Compound	Symmetry	Functional	Remark	B/G	Longitudinal wave velocity [km/s]	v_t [km/s]	Mean sound velocity v_m [km/s]	Θ_D [K]	Amorphous limit of the lattice thermal conductivity [W/m·K]	experiment
Pd8CrMo2	C2/m	DFT (r2SCAN)	metallic, and in good metals electrons carry most of the heat	2.43	5.18	2.67	2.99	362	0.97	-
PSe	P21/c	r2SCAN+rVV10	-	1.84	2.64	1.48	1.65	165	0.35	-
NiSr4	Cmce	r2SCAN+rVV10	metallic, and in good metals electrons carry most of the heat	1.74	3.01	1.72	1.91	161	0.29	-
In2BiSbTe4	P2/m	r2SCAN+rVV10	-	1.55	3.22	1.89	2.10	197	0.39	-
C10H16O2	Cc	r2SCAN+rVV10	-	1.61	4.44	2.59	2.87	437	1.4	-
CuMn2O4	Imma	r2SCAN+U	-	2.79	6.72	3.31	3.72	505	1.5	-
La3P2S	Immm	r2SCAN+rVV10	metallic, and in good metals electrons carry most of the heat	1.68	5.27	3.03	3.37	335	0.70	-
delta-WN	P-6m2	DFT (r2SCAN)	metallic, and in good metals electrons carry most of the heat	2.30	6.28	3.30	3.69	506	1.5	-
RuCo3Sr2Ge4	P-4m2	DFT (r2SCAN)	metallic, and in good metals electrons carry most of the heat	1.37	4.70	2.86	3.16	357	0.84	-
Ga3PtCa2	Cm	DFT (r2SCAN)	metallic, and in good metals electrons carry most of the heat	1.86	4.21	2.36	2.62	285	0.66	-
Ni2Lu Laves phase	-	DFT (r2SCAN)	metallic, and in good metals electrons carry most of the heat	2.45	4.43	2.28	2.55	313	0.85	Ni2Lu (F-43m): Debye temperature 278 K (polycrystal, calorimetric, Cp/T against T² below 4 K)
TcSr2O4	I4/mmm	DFT (r2SCAN)	-	1.83	6.53	3.67	4.08	505	1.3	-
silica	C222	DFT (r2SCAN)	-	0.86	5.24	3.53	3.86	443	1.0	SiO2 (C2/c): mean speed of sound 5.042 km/s (measured elastic constants); SiO2 (amorphous): transverse speed of sound 3.76 km/s; SiO2 (quartz, P3121): longitudinal speed of sound 6.03 km/s; SiO2 (α-quartz, P3121): Debye temperature 570 K (298 K, from elastic constants)
RuFe2V	F-43m	DFT (r2SCAN)	metallic, and in good metals electrons carry most of the heat	2.00	6.15	3.37	3.76	480	1.3	-
Cu4AgF7	Imm2	DFT (r2SCAN)	-	2.93	3.93	1.91	2.14	275	0.80	-
Sc4Y2S9	P-3c1	DFT (r2SCAN)	-	2.43	6.34	3.27	3.66	386	0.90	-
AuNi2Ti2	P4/mbm	DFT (r2SCAN)	metallic, and in good metals electrons carry most of the heat	2.28	5.38	2.83	3.17	392	1.1	-
IrTa2B2	P4/mbm	DFT (r2SCAN)	metallic, and in good metals electrons carry most of the heat	1.83	5.81	3.27	3.64	474	1.3	-
ZnMn8Nb3	Cm	DFT (r2SCAN)	metallic, and in good metals electrons carry most of the heat	1.08	5.11	3.29	3.61	442	1.1	-
C7H14Br2O3	Pmn21	r2SCAN+rVV10	-	2.20	2.89	1.54	1.72	236	0.71	-
BiSb7	Pm	r2SCAN+rVV10	metallic, and in good metals electrons carry most of the heat	1.55	3.20	1.88	2.09	197	0.39	-
Ga3CuMg2	Pmm2	DFT (r2SCAN)	metallic, and in good metals electrons carry most of the heat	3.34	4.17	1.93	2.17	251	0.67	-
GaFeF6	R-3	r2SCAN+U	-	0.78	4.74	3.26	3.55	461	1.2	-
SnZnYb	P63mc	DFT (r2SCAN)	metallic, and in good metals electrons carry most of the heat	1.38	3.65	2.22	2.45	258	0.56	-